Calculated properties

* Sr4CaMg2 (R-3m): r2SCAN meta-GGA E_above_hull 84 meV atom⁻¹, cohesive energy of the solid 1.78 eV/atom, N(E_F) 1.13 per eV per atom, bare Sommerfeld coefficient 18.55 mJ/(mol K²), density 2.43 g/cc
* silver subfluoride (Ag2F): PBEsol with the coupling to phonons Sommerfeld constant γ 1.08 mJ/(mol K²); vs lab value: Sommerfeld coefficient = 0.621 mJ/(mol K²)
* Cu3Ni3Ti2 (R32): a learned potential, quasi-harmonic to first order, at constant pressure, without any electrons' part, on a structure that the potential relaxed and DFT didn't heat capacity at constant pressure at 300 K by a learned potential 188.0 J/(mol K)
* TlAc4I5 (C2/m): r²SCAN+rVV10 E_above_hull 26 meV atom⁻¹, cohesive energy of the solid 3.81 eV/atom, N(E_F) 0.51 per eV per atom, bare Sommerfeld coefficient 12.0 mJ/(mol K²), density 6.64 g/cc, formation energy with SOC -1.316 eV/atom